Task: estimate the r2SCAN+rVV10 result for As2Ba6BiP (P21/c, #14).
Answer: distance to the next valence band 0.00 eV

Task: estimate the the study of doping limits (r2SCAN+rVV10, against HSE06's band edges) result for ordered InSe0.5S0.5 (R3m, #160).
Answer: p-type doping limit above the valence-band top -0.12 eV, n-type doping limit below the conduction-band bottom -0.66 eV and higher doping limit -0.12 eV

Task: estimate the HSE06 hybrid DFT result for PdV2O6 (C2/c).
Answer: electronic permittivity 4.97, refractive index 2.23, birefringence 0.238, reflectance below the gap 0.145 and electronic polarisability 17.0 Å³ per formula unit

Task: estimate the r2SCAN meta-GGA result for LaOS (Cmce) (remark: without LO-TO splitting).
Answer: highest zone-center phonon frequency 503 cm-1
In the lab, it shows a highest zone-centre phonon of 498 cm⁻¹ (powder, Raman).

Task: estimate the r2SCAN meta-GGA result for ordered Mg0.25Cd0.75O (P-43m, #215) (+1.5% uniaxial strain along [110]).
Answer: energy relative to the unstrained cell 0.639 meV/atom and uniaxial stress, positive in tension 0.897 GPa

Q: What does r2SCAN with spin–orbit coupling give for Ba5P4 (Cmce, #64) (remark: The undoped crystal's own electrons and holes change the coefficient by 10 μV/K or more up to 10¹⁸ per cm³ at 900 K, and the second set's often at heavier doping and lower temperature too. Those values hang on the gap, and on giving electrons and holes the same relaxation time. r2SCAN usually makes a gap too narrow. HSE06 gives these bands a gap of 1.52 eV)?
A: The undoped conductivity over relaxation time (a, 600 K) is 2.3e-05 ×10¹⁸ per Ω m s, the undoped conductivity over relaxation time (a, 900 K) is 0.0014 ×10¹⁸ per Ω m s, the undoped conductivity over relaxation time (b, 600 K) is 0.00025 ×10¹⁸ per Ω m s, the undoped conductivity over relaxation time (b, 900 K) is 0.016 ×10¹⁸ per Ω m s, the undoped conductivity over relaxation time (c, 600 K) is 0.00036 ×10¹⁸ per Ω m s and the undoped conductivity over relaxation time (c, 900 K) is 0.021 ×10¹⁸ per Ω m s.

Q: What does r2SCAN+rVV10 give for As2Ba3S8 (P-3m1, #164)?
A: The nearest neighbours (As–S) is 2.13 Å and the nearest neighbours (Ba–S) is 3.03 Å.

Task: estimate the r2SCAN+rVV10 result for amorphous germanium-antimony-selenium (7 at.% Ge, 32 at.% Sb and 61 at.% Se) (remark: a learned potential made the glass; this method failed its lab check; its conductivities tend to be low).
Answer: Allen-Feldman thermal conductivity at 300 K 0.165 W/(m K) and thermal diffusivity at 300 K 0.127 mm²/s

Task: estimate the r2SCAN+U+rVV10 result for CuTcCl6 (C2/m).
Answer: nearest neighbours (Cu–Cl) 2.30 Å and nearest neighbours (Tc–Cl) 2.31 Å

Task: estimate the r2SCAN meta-GGA result for CaLaMg6 (Amm2, #38).
Answer: nearest neighbours (Mg–Mg) 3.11 Å, nearest neighbours (La–Mg) 3.38 Å and nearest neighbours (Ca–Mg) 3.40 Å

Q: What does r2SCAN meta-GGA give for ordered CaAuAs0.5P0.5 (P-6m2, #187)?
A: The field gradient Vzz (Ca) is 0.07 ×10²¹ V/m², the field gradient's asymmetry (Ca) is 0.00, the quadrupole coupling size (Ca) is 0.066 MHz, the highest NQR line (Ca) is 0.014 MHz, the field gradient Vzz (As) is -12.9 ×10²¹ V/m² and the field gradient's asymmetry (As) is 0.00.

Q: What does r2SCAN meta-GGA give for Au5NbZr6 (Cmmm, #65)?
A: The states at Fermi level with spin-orbit coupling is 0.91 per eV per atom.

Task: estimate the r2SCAN meta-GGA result for BaYb2Si3O10 (P21/m).
Answer: gap slope with pressure 11.2 meV/GPa, computed gap slope with log volume -1.17 eV, computed least direct gap slope with log volume -1.25 eV, log moment slope with log volume -0.02 and hydrostatic bulk modulus 104 GPa

Task: estimate the HSE06 hybrid DFT result for the Y_{Al}–Ca_{Al} center in alpha-alumina.
Answer: net spin moment (charge +2) 3 μB, net spin moment (charge +1) 2 μB, net spin moment (charge 0) 1 μB and net spin moment (charge -1) 0 μB

Task: estimate the r2SCAN+D3(BJ) result for C8H7BrO2 (P-1, #2).
Answer: volume 10.4 Å³/atom
Measurements on it find a volume of 10.70 Å³/atom (173 K, diffraction).

Task: estimate the r2SCAN meta-GGA result for In9KNi2 (P6/mmm, #191).
Answer: field gradient Vzz (K) -0.15 ×10²¹ V/m², field gradient's asymmetry (K) 0.00, quadrupole coupling size (K) 0.219 MHz, highest NQR line (K) 0.109 MHz, field gradient Vzz (Ni) -1.12 ×10²¹ V/m² and field gradient's asymmetry (Ni) 0.00